DFT results

r2SCAN run on ordered KAs0.5P0.5 [P2_12_12_1], temperature: 300 finished: lattice thermal conductivity along c at 300 K by the Boltzmann equation in r2SCAN = 0.80 W/(m K)
OFR2 run on β-cristobalite SiO2 [I-42d], +3% biaxial strain in the (100) plane finished: volume = 15.5 Å³ per atom [experimental value: unstrained SiO2 (P3221): volume 12.55 Å³/atom (diffraction)]
r²SCAN, Reuss's bound at 300 K run on rock salt VN [Fm-3m] finished: bulk modulus = 255 GPa [experimental value: VN (Fm-3m): bulk modulus 267.7 GPa (film, from elastic constants measured by line-focus acoustic microscopy)]
r2SCAN run on Cu2PO4 [P-1] finished: mean on site force constant (Cu) = 160 N/m, mean on site force constant (P) = 928 N/m, mean on site force constant (O) = 336 N/m
PBEsol+DMFT at 600 K with a fixed double counting run on MnGa3 [Pm-3m], double counting: fixed, bands: pbesol, kelvin: 600 finished: magnetic ions' share of the states at the poorer edge of the gap by DMFT, taken as 0 if there is no gap or a wide band sets it = 0.00 %, mean lasting moment of the Mn atoms by DMFT = 3.26 μB
r2SCAN run on BaTmF5 [C2/c] finished: hole mass (at 2° from the normal to the bc plane) = 3.4 m_e, hole mass (at 2° from c) = 7.7 m_e, hole mass (along b) = 22 m_e
r²SCAN+rVV10 run on KPbYCl6 [P-31c] finished: mean electron effective mass = 3.00 electron masses
r²SCAN+U run on CaCoSnO4 [Imma] finished: shear modulus = 34.1 GPa, Young's modulus = 94.5 GPa, Poisson ratio = 0.38, density = 5.07 g/cm³, hydrostatic bulk modulus = 136 GPa, universal anisotropy index = 3.5